Computed values

r²SCAN+rVV10 gives N substituting for O (site 3 of 3) in K2LiBO3 [P1] (1 in 18) (remark: doubtful) a calculated largest energy gap near the Fermi level of 2.056 eV.
HSE06+D3(BJ) predicts that ordered In0.875Ga0.125Te0.5Se0.5 [Pm, No. 6] has a calculated largest energy gap near the Fermi level of 0.791 eV and a calculated energy of the lowest unoccupied state relative to the highest occupied state of 0.791 eV.
rVV10 gives P substituting for S (site 2 of 3) in Ge2S3Se [Cm] (5.56% P) (remark: doubtful: the cell isn't fully relaxed) a calculated largest energy gap near the Fermi level of 0.647 eV and a calculated energy of the lowest unoccupied state relative to the highest occupied state of 0.647 eV.
Experiment gives undoped BeO (bromellite, P63mc) a band gap of 10.2 eV. HSE06 predicts that a P dopant on an O site (P_O) in bromellite (beryllium oxide) (4.17% P substitution) has a calculated largest energy gap near the Fermi level of 4.987 eV, a calculated energy of the lowest unoccupied state relative to the highest occupied state of 1.129 eV, a total spin magnetic moment of the cell of 1 μ_B and a highest spin moment of any atom of 0.341 μ_B.
DD-RSH-CAM predicts that Hg substituting for Cd (next to 4 S) in Cd2Zn4S5Se [Pm] (1 in 4) has a calculated largest energy gap near the Fermi level of 2.932 eV and a calculated energy of the lowest unoccupied state relative to the highest occupied state of 2.932 eV.
r²SCAN+rVV10 predicts that ordered PbS0.2Se0.6Te0.2 [Cm, No. 8] (remark: doubtful: the cells may differ in a second way, such as a distortion that only some of them made, so their differences needn't come from the stated change) has a calculated largest energy gap near the Fermi level of 0.702 eV and a calculated energy of the lowest unoccupied state relative to the highest occupied state of 0.702 eV.
HSE06 gives Ag3PtF7 [Cm, No. 8] a calculated largest energy gap near the Fermi level of 2.792 eV and a calculated energy of the lowest unoccupied state relative to the highest occupied state of 2.792 eV.
PBE0-1/3 predicts that Cd9SnSe8 [R3m] (far pair) (remark: doubtful) has a calculated largest energy gap near the Fermi level of 1.369 eV and a calculated energy of the lowest unoccupied state relative to the highest occupied state of 1.369 eV.
r2SCAN gives a Ga dopant on a Ge site (Ga_Ge) in Cu2CdGeSe2Te2 [C2, No. 5] (substitution level 1/4) a calculated largest energy gap near the Fermi level of 0.220 eV and a calculated energy of the lowest unoccupied state relative to the highest occupied state of 0.000 eV.
PBE0-1/3 predicts that ZnGa2SSe3 [P1, No. 1] has a calculated largest energy gap near the Fermi level of 3.936 eV and a calculated energy of the lowest unoccupied state relative to the highest occupied state of 3.936 eV.
LDA predicts that a Ba dopant on a K site (Ba_K) in KCuC2 [P42/mmc, No. 131] (substitution level 1/8) has a calculated largest energy gap near the Fermi level of 1.657 eV and a calculated energy of the lowest unoccupied state relative to the highest occupied state of 0.000 eV.
HSE06 gives N substituting for O (next to 2 La, 1 Lu and 1 Y) in La3Y2LuO9 [P3m1] (11.1% N) a calculated largest energy gap near the Fermi level of 2.313 eV, a calculated energy of the lowest unoccupied state relative to the highest occupied state of 2.313 eV, a total spin magnetic moment of the cell of 1 μ_B and a highest spin moment of any atom of 0.767 μ_B.
HSE06 gives an As dopant on a Se site (As_Se) in kesterite MgCu2SnSe4 (substitution level 1/16) a calculated largest energy gap near the Fermi level of 0.695 eV and a calculated energy of the lowest unoccupied state relative to the highest occupied state of 0.000 eV.
In experiments on Cu3N (Pm-3m), the optical gap is 1.92 eV (anti-ReO3, UV-vis absorption). HSE06 predicts that copper nitride [Pm-3m, No. 221] has a calculated largest energy gap near the Fermi level of 0.951 eV and a calculated energy of the lowest unoccupied state relative to the highest occupied state of 0.951 eV.
N12-SX predicts that Cd substituting for Zn (next to 4 S) in Zn3S2Se [I-4m2] (1 in 15) has a calculated largest energy gap near the Fermi level of 2.971 eV and a calculated energy of the lowest unoccupied state relative to the highest occupied state of 2.971 eV.
CAM-B3LYP gives an In dopant on an Y site (In_Y) in Y3ScO6 [R-3, No. 148] (substitution level 1/12) a calculated largest energy gap near the Fermi level of 8.693 eV and a calculated energy of the lowest unoccupied state relative to the highest occupied state of 8.693 eV.
PBEsol+U predicts that Pb substituting for Ag in Ag2Cr2O7 [C2/m] (1 in 6) has a calculated largest energy gap near the Fermi level of 0.484 eV and a calculated energy of the lowest unoccupied state relative to the highest occupied state of 0.000 eV.
Measurements on undoped CdSiP2 (I-42d) find a band gap of 2.2 eV. HSE06 gives a B dopant on a Si site (B_Si) in cadmium silicon phosphide chalcopyrite (25% B substitution) a calculated largest energy gap near the Fermi level of 1.679 eV and a calculated energy of the lowest unoccupied state relative to the highest occupied state of 0.000 eV.
DD-PBE0+SOC gives a neutral S vacancy (site 3 of 4) in Zn8S4Se3Te [P3m1] (48-atom cell) a calculated largest energy gap near the Fermi level of 0.997 eV and a calculated energy of the lowest unoccupied state relative to the highest occupied state of 0.997 eV.
In the lab, ZnP2 (P21/c) shows a band gap of 1.6 eV (beta, monoclinic, exciton optical spectroscopy). HISS predicts that monoclinic zinc diphosphide has a calculated largest energy gap near the Fermi level of 1.789 eV and a calculated energy of the lowest unoccupied state relative to the highest occupied state of 1.789 eV.